Formula & Symmetry & System & Functional & Remark & Result & measured \\
\hline
MgAl2Te2Se2 & P1 & - & r²SCAN+rVV10 & - & bulk modulus 35 GPa & - \\
Cr$_2$ReO$_6$ & P4$_2$/mnm & for T = 600 K & r²SCAN+U & - & median free path (heat carriers) 62 nm; median speed (heat carriers) 3.9 km/s; median lifetime (heat carriers) 15 ps & - \\
NiAu$_6$Zn$_5$ & Immm & - & r²SCAN & - & reflectance (450 nm) 63 %; reflectance (550 nm) 73 %; reflectance (633 nm) 79 %; reflectance (650 nm) 79 % & - \\
ordered ZnTe$_{0.5}$S$_{0.5}$ & Cm & for T = 300 K & r²SCAN & - & cubic forces at classical thermal displacements percent of harmonic 21; four phonon percent of heat carrying phonons scattering 15; tunnelling percent of conductivity 1 & - \\
Co$_2$Zn & I4/mmm & - & r²SCAN & - & mean Bader basin volume (Co) 11.4 Å³; mean Bader basin volume (Zn) 11.9 Å³ & - \\
Tl$_5$AcTe$_4$ & C2/m & - & r²SCAN+rVV10 & - & formation energy -0.70 eV per atom & - \\
3R-MoTe$_2$ & - & thulium atom occupying a molybdenum lattice site & r²SCAN+rVV10 with HSE06 band edges & further charges may be stable & unpaired electrons outside 4f shells (charge 0) 3; unpaired electrons outside 4f shells (charge -1) 2 & - \\
Ba$_{12}$MgAu$_5$ & Immm & - & r²SCAN & - & electrons per atom (filled shells, Ba 5p) 6.0; band centre from the Fermi level (filled shells, Ba 5p) -14.51 eV; electrons per atom (filled shells, Au 5d) 9.8; band centre from the Fermi level (filled shells, Au 5d) -4.58 eV & - \\
MgAuZn & Pnma & - & r²SCAN & - & root-mean-square Fermi velocity 10.34 10⁵ m/s; plasma frequency along a 6.60 eV; plasma frequency along b 7.29 eV; plasma frequency along c 7.27 eV & - \\
Li$_2$GaBS$_4$ & I$\bar{4}$ & - & HSE & - & lowest optical phonon at the zone centre (negative if imaginary) 136.3 cm⁻¹ & - \\
Sc$_4$RhAl & F$\bar{4}$3m & - & r²SCAN & - & shear modulus 34.5 GPa; Young's modulus 90.8 GPa; Poisson ratio 0.32; density 4.12 g/cm³; hydrostatic bulk modulus 82.2 GPa; universal anisotropy index 0.12 & - \\
C$_{16}$H$_{10}$CdN$_6$S$_2$ & P$\bar{1}$ & - & r²SCAN+SOC & - & valence spin splitting 0.00 meV; valence spin splitting coefficient α 0.00 eV Å; conduction spin splitting 0.00 meV; conduction spin splitting coefficient α 0.00 eV Å & - \\
Dy$_3$Ga$_5$O$_{12}$ garnet & - & - & r²SCAN+D3 & - & volume 11.4 Å³ per atom & volume 11.65 Å³/atom (300 K, diffraction) \\
Gd5Ru2 & C2/c & (110) surface, ending in Gd over Ru & r²SCAN & - & work function 2.93 eV & - \\
LiLa$_2$CuO$_2$Se$_2$ & P$\bar{4}$m2 & - & MACE-MPA-0 (machine-learned potential) & - & elastic constant C44 29.87 GPa; Poisson's ratio (Hill average) 0.283; longitudinal speed of sound in a polycrystal 4.402 km/s; transverse speed of sound in a polycrystal 2.420 km/s; elastic Debye temperature 303.0 K & - \\
BaAg$_2$SiTeS$_3$ & P1 & - & r²SCAN+rVV10 & - & bulk modulus 38 GPa & - \\
C$_{12}$H$_{14}$N$_2$O$_4$SZn & P$\bar{1}$ & - & r²SCAN+rVV10 & - & formation energy -0.34 eV per atom & - \\
Cu$_2$ZnSiTe$_3$S & Cm & (11$\bar{1}$) facet, half a layer of Zn termination above S, from the bulk band edges & r²SCAN & - & surface ionization energy 5.17 eV & - \\
diamond cubic Si & Fd$\bar{3}$m & substitutional phosphorus dopant complexed with a substitutional carbon dopant & HSE & - & binding energy (positive if they attract) (C_Si(0) + P_Si(+1) → C_Si–P_Si(+1)) -0.70 eV; binding energy (positive if they attract) (C_Si(0) + P_Si(+1) + e⁻ → C_Si–P_Si(0)) -0.18 eV; binding energy (positive if they attract) (C_Si(0) + P_Si(+1) + 2 e⁻ → C_Si–P_Si(-1)) 0.10 eV & - \\
Rb$_4$P$_3$ & Cmcm & (021) facet & RPBE & on (021), next to P and Rb & barrier to splitting adsorbed N2 in RPBE 2.57 eV; barrier to splitting gaseous N2 in RPBE 2.37 eV; energy of N2's fragments side by side in RPBE 0.11 eV; transition-state energy for splitting N2 in RPBE 2.37 eV & - \\
Ca3Si4P6 & P21/m & - & r²SCAN+SOC & - & valence spin splitting 0.00 meV; valence spin splitting coefficient α 0.00 eV Å; conduction spin splitting 0.00 meV; conduction spin splitting coefficient α 0.00 eV Å & - \\
monoclinic ZrO2 & P21/c & Mg on Zr's site next to interstitial H & r²SCAN & - & binding energy (positive if they attract) (Mg_Zr(-2) + H_i(+1) → Mg_Zr–H_i(-1)) 0.93 eV; binding energy (positive if they attract) (Mg_Zr(-2) + H_i(-1) → Mg_Zr–H_i(-3)) -0.20 eV & - \\
FePt$_4$Cu$_3$ & P4/mmm & - & r²SCAN & - & nearest neighbours (Fe–Pt) 2.63 Å; nearest neighbours (Pt–Cu) 2.63 Å & - \\
NiAg$_8$ & I4/mmm & +6.75% shear, axes [001] and [100] & r²SCAN & - & reflectance at 589 nm 83.00 %; refractive index at 589 nm 0.937; extinction coefficient at 589 nm 4.277; extinction coefficient at 193 nm 1.397 & - \\
ordered Sn$_{0.5}$Ge$_{0.5}$Se & P2$_1$/c & neutral oxygen interstitial, 32-site supercell & HSE & - & calculated widest gap near the Fermi level 1.306 eV; calculated gap between filled and empty levels 1.306 eV & - \\
SrIrZnGa2 & P4/mmm & - & r²SCAN & - & field gradient Vzz (Sr) 0.21 ×10²¹ V/m²; field gradient's asymmetry (Sr) 0.00; quadrupole coupling size (Sr) 1.56 MHz; highest NQR line (Sr) 0.261 MHz; field gradient Vzz (Zn) -16.2 ×10²¹ V/m²; field gradient's asymmetry (Zn) 0.00 & - \\
Y$_2$FeZn & P4/mmm & - & r²SCAN & - & mean spins with what they induce (Fe) 1.75 μB & - \\
Pnma SrH$_2$(011) on F$\bar{4}$3m ZnTe(110) & - & - & r²SCAN+rVV10 with HSE06 band edges & - & valence offset (film less substrate) -1.24 eV; conduction offset (film less substrate) 0.93 eV & - \\
ZrP$_2$Se$_6$ & R3 & - & r²SCAN+rVV10 & - & volume 27.1 Å³ per atom & - \\
CsTlAs & C2/m & - & r²SCAN+rVV10 & - & electron density of states mass 0.40 m_e; effective density of conduction states at 300 K 6.4e+18 per cm³; distance to the next conduction band 0.49 eV; hole mass 0.47 m_e; hole density of states mass 0.86 m_e; effective density of valence states at 300 K 2e+19 per cm³ & - \\
Ba2SbAs2 & P4/mbm & - & r²SCAN+rVV10 & - & states at the Fermi level 0.56 per eV per atom & - \\
Ti$_5$Co$_4$Cu & P4/mmm & - & EAM (force field) & - & elastic constant C44 88.08 GPa; Poisson's ratio (Hill average) 0.387 & - \\